The ionization potential is 1008 kJ/mol for iodine, 1170 kJ/mol for xenon, 376 kJ/mol for cesium, 503 kJ/mol for barium, 538 kJ/mol for lanthanum, 534 kJ/mol for cerium, 528 kJ/mol for praseodymium, 533 kJ/mol for neodymium, 539 kJ/mol for promethium and 545 kJ/mol for samarium.